{"compound": "Ga3AlN2As2", "space_group": "Cmm2", "method": "PBEsol", "lowest optical phonon frequency at Γ (imaginary shown as negative) [1/cm]": 91.28}
{"compound": "LiScNiGe", "space_group": "#216", "method": "r2SCAN", "number of 3d electrons per scandium atom in filled states": 2.1, "normalized first moment of the occupied Sc 3d projected density of states about the VBM [eV]": -2.01, "number of 3d electrons per nickel atom in filled states": 8.9, "normalized first moment of the occupied Ni 3d projected density of states about the VBM [eV]": -1.98, "number of 4s electrons per germanium atom in filled states": 1.4, "normalized first moment of the occupied Ge 4s projected density of states about the VBM [eV]": -9.18}
{"compound": "MoSeS", "space_group": "#164", "method": "r²SCAN+rVV10", "density ρ [g/cc]": 5.87, "energy above the convex hull of competing phases [meV atom⁻¹]": 16, "cohesion energy [eV atom⁻¹]": 4.78}
{"compound": "Rb2TeSe4", "space_group": "#12", "method": "r²SCAN with spin–orbit coupling", "remark": "The undoped crystal's own electrons and holes change the coefficient by 10 μV/K or more up to 10¹⁸ per cm³ at 900 K, and the second set's often at heavier doping and lower temperature too. Those values hang on the gap, and on giving electrons and holes the same relaxation time. r2SCAN usually makes a gap too narrow. HSE06 gives these bands a gap of 1.62 eV", "intrinsic electron or hole concentration at 600 K [per cm³]": 3e+15, "intrinsic electron or hole concentration at 900 K [per cm³]": 2.5e+17}
{"compound": "MgSiO3", "space_group": "Pbca", "system": "Mg vacancy, site 8c at 0.14 0.12 0.51", "method": "r²SCAN with HSE06 band edges", "(-1/-2) charge transition level above the VBM [eV]": 2.93, "(-1/-2) charge transition level below the CBM [eV]": 3.84}
{"compound": "Ti3VSe8", "space_group": "#164", "method": "BEEF-vdW", "computed bandgap energy [eV]": 0.0}
{"compound": "Mn2IrGa", "space_group": "#123", "method": "r2SCAN", "relative change in magnetic moment per unit volumetric strain, (dM/M)/(dV/V)": 0.66, "bulk modulus B [GPa]": 156}
{"compound": "NiSn2F6", "space_group": "P-3", "method": "r²SCAN+U+rVV10", "phonon contribution to the Helmholtz free energy (T = 50 K) [meV atom⁻¹]": 39, "phonon contribution to the Helmholtz free energy (T = 100 K) [meV atom⁻¹]": 36, "phonon contribution to the Helmholtz free energy (T = 200 K) [meV atom⁻¹]": 19, "phonon contribution to the Helmholtz free energy (T = 298 K) [meV atom⁻¹]": -8, "phonon contribution to the Helmholtz free energy (T = 600 K) [meV atom⁻¹]": -130, "phonon contribution to the Helmholtz free energy (T = 1000 K) [meV atom⁻¹]": -352}
{"compound": "Sb2SeS2", "space_group": "C2/m", "method": "r²SCAN+rVV10", "electron m* (∥ b) [m_e]": 0.28, "effective mass of electrons at an angle of 6° to the crystallographic a axis [m_e]": 0.33, "electron effective mass m_e* at 6° from the (001) normal [m_e]": 0.69}
{"compound": "GdHPo", "space_group": "#187", "method": "r²SCAN shifted to the HSE06 gap", "long-wavelength limit of the optical refractive index n_∞": 3.21, "ε_inf": 10.3, "n at 589 nm": 3.85, "optical birefringence (λ → ∞)": 0.223, "double refraction for 589 nm light": 0.283, "photon energy at which the direct absorption coefficient reaches 1 μm⁻¹ [eV]": 2.21}
{"compound": "C42H18F8O4", "space_group": "#2", "method": "r²SCAN+rVV10", "NN C–H separation [angstrom]": 1.08, "NN C–O separation [angstrom]": 1.23, "NN C–F separation [angstrom]": 1.33, "C–C nearest-neighbor distance [angstrom]": 1.34}
{"compound": "CaMgGe2O6", "space_group": "C2/c", "system": "electrons", "method": "r²SCAN with spin–orbit coupling", "S at carrier concentration 1e+18 cm⁻³ and T = 300 K [uV/K]": -379, "S at carrier concentration 1e+19 cm⁻³ and T = 300 K [uV/K]": -191, "S at carrier concentration 1e+20 cm⁻³ and T = 300 K [uV/K]": -58}
{"compound": "CuNbO3(CO2)", "space_group": "#4", "method": "r²SCAN+rVV10", "density ρ [g/cc]": 3.72, "energy above the convex hull of competing phases [meV atom⁻¹]": 151, "cohesion energy [eV atom⁻¹]": 5.87}
{"compound": "GeSe2", "space_group": "#72", "method": "r²SCAN+rVV10", "mean on-site interatomic force constant (IFC) for Ge [N/m]": 224, "mean on-site interatomic force constant (IFC) for Se [N/m]": 125}
{"compound": "C19H14F6N2", "space_group": "#2", "system": "at 1 GPa", "method": "rVV10", "cell volume per atom [Å³/atom]": 9, "experiment": "C19H14F6N2 (P-1) at ambient pressure: volume 10.38 Å³/atom (90 K, diffraction)"}
{"compound": "V3C2Si", "space_group": "#194", "method": "r2SCAN", "electrical resistivity at 300 K [micro-ohm cm]": 41}
{"compound": "Sr2Pd3SnAs4", "space_group": "#115", "method": "r2SCAN", "real part of the dielectric constant at a wavelength of 633 nm": 1.1, "absorptive part ε_2 of the complex permittivity for 633 nm light": 12}
{"compound": "BaZnO2", "space_group": "#152", "system": "-1.6% biaxial strain in the (10-10) plane", "method": "PBEsol", "computed bandgap energy [eV]": 2.5}
{"compound": "Y4SiPSe2", "space_group": "#10", "method": "r2SCAN", "shear modulus μ [GPa]": 53.6, "elastic modulus [GPa]": 131, "Poisson's ratio (μ)": 0.22, "density ρ [g/cc]": 4.92, "bulk modulus B [GPa]": 78.8, "universal elastic anisotropy index": 0.50}
{"compound": "Zr3MnAl3Ge2", "space_group": "#189", "method": "r2SCAN", "maximum spin moment within an atomic sphere [μ_B]": 1.85}
{"compound": "Sr3AlSb3", "space_group": "#64", "system": "pH: 7", "method": "a Pourbaix diagram (r²SCAN+rVV10, with tabulated energies of ions and oxides)", "Gibbs free energy relative to the stable Pourbaix phases at 1.23 V and pH 7 [eV atom⁻¹]": 5.50, "fraction of non-O, non-H atoms dissolved or released as gas at pH 7 and 1.23 V [%]": 71, "volume ratio of oxygen-containing solid products to the parent phase at pH 7 and 1.23 V": 0.3}
{"compound": "Co4Pd3Mn2", "space_group": "#12", "method": "PET-OMat-S (machine-learned potential)", "lowest optical phonon frequency at Γ (imaginary shown as negative) [1/cm]": 111.6}
{"compound": "PbCoF4", "space_group": "#88", "method": "r²SCAN+U", "E above hull [meV atom⁻¹]": 44, "density ρ [g/cc]": 6.36, "energy of formation including the spin-orbit interaction [eV atom⁻¹]": -2.357}
{"compound": "Ti4AuAlC2", "space_group": "P-6m2", "method": "r2SCAN", "Im ε_inter at ħω = 3 eV": 13, "Im ε_inter at ħω = 5 eV": 11}